DFT results

| formula | symmetry | measured | theory | remark | K/G | P-wave velocity VP [km s⁻¹] | transverse elastic wave velocity vt [km s⁻¹] | average speed of sound [km s⁻¹] | Debye temp. [K] | minimum lattice thermal conductivity [W/mK] |
|---|---|---|---|---|---|---|---|---|---|---|
| Ruddlesden-Popper Al2La2SrO7 | - | mean speed of sound = 4.623 km/s (polycrystal, 88.1% dense, ultrasonic), Debye temperature = 586 K (polycrystal, 88.1% dense, from elastic constants, ultrasonic sound velocities) | DFT-r2SCAN | - | 1.81 | 7.09 | 4.00 | 4.45 | 577 | 1.6 |
| hexagonal Zn3Pd5Sr4 | P-6m2 | - | DFT-r2SCAN | metallic, and in good metals electrons carry most of the heat | 2.55 | 3.71 | 1.88 | 2.11 | 218 | 0.50 |
| rhombohedral V2CaBa2O8 | R-3m | - | DFT-r2SCAN | - | 2.64 | 5.22 | 2.62 | 2.94 | 354 | 0.95 |
| AgRu(SO4)2 | C2/m | - | DFT-r2SCAN | - | 1.96 | 4.52 | 2.49 | 2.78 | 354 | 0.97 |
| C4H14Al2N2O10P2 | P21/c | - | r2SCAN+rVV10 | - | 1.48 | 5.69 | 3.39 | 3.76 | 554 | 1.7 |
| orthorhombic BiSnGaSr2 | Pmmn | - | r2SCAN+rVV10 | metallic, and in good metals electrons carry most of the heat | 2.14 | 3.16 | 1.70 | 1.90 | 176 | 0.36 |
| Y8IrIn3 | P63mc | - | DFT-r2SCAN | metallic, and in good metals electrons carry most of the heat | 1.78 | 4.01 | 2.27 | 2.53 | 248 | 0.52 |
| hexagonal AlZrPd2 | P6_3/mmc | AlZrPd2 (Fm-3m): Debye temperature = 189 K (polycrystal, calorimetric, T³ term of the low-temperature heat capacity) | DFT-r2SCAN | metallic, and in good metals electrons carry most of the heat | 3.11 | 5.30 | 2.52 | 2.83 | 327 | 0.87 |
| LaMgAl3 | I-4m2 | - | DFT-r2SCAN | metallic, and in good metals electrons carry most of the heat | 1.56 | 5.77 | 3.39 | 3.76 | 397 | 0.88 |
| triclinic C6H8Ag2N4O6S | P-1 | - | r2SCAN+rVV10 | - | 2.94 | 3.88 | 1.88 | 2.11 | 290 | 0.90 |
| orthorhombic Sc3TeSe2 | Immm | - | DFT-r2SCAN | metallic, and in good metals electrons carry most of the heat | 1.99 | 5.00 | 2.74 | 3.06 | 324 | 0.74 |
| rhombohedral ScBaTe2 | R-3m | - | r2SCAN+rVV10 | metallic, and in good metals electrons carry most of the heat | 1.77 | 3.90 | 2.21 | 2.46 | 230 | 0.46 |